DFT results

| Formula | Space group | Method | Largest spin moment within a sphere [μB] | Best other order less best altermagnet [meV per magnetic atom] | observed |
|---|---|---|---|---|---|
| Sr3CaRu2O9 | No. 14 | r²SCAN | 1.44 | -12 | ordered moment 1.77 μB (for Ru, 1.5 K, neutron powder diffraction) |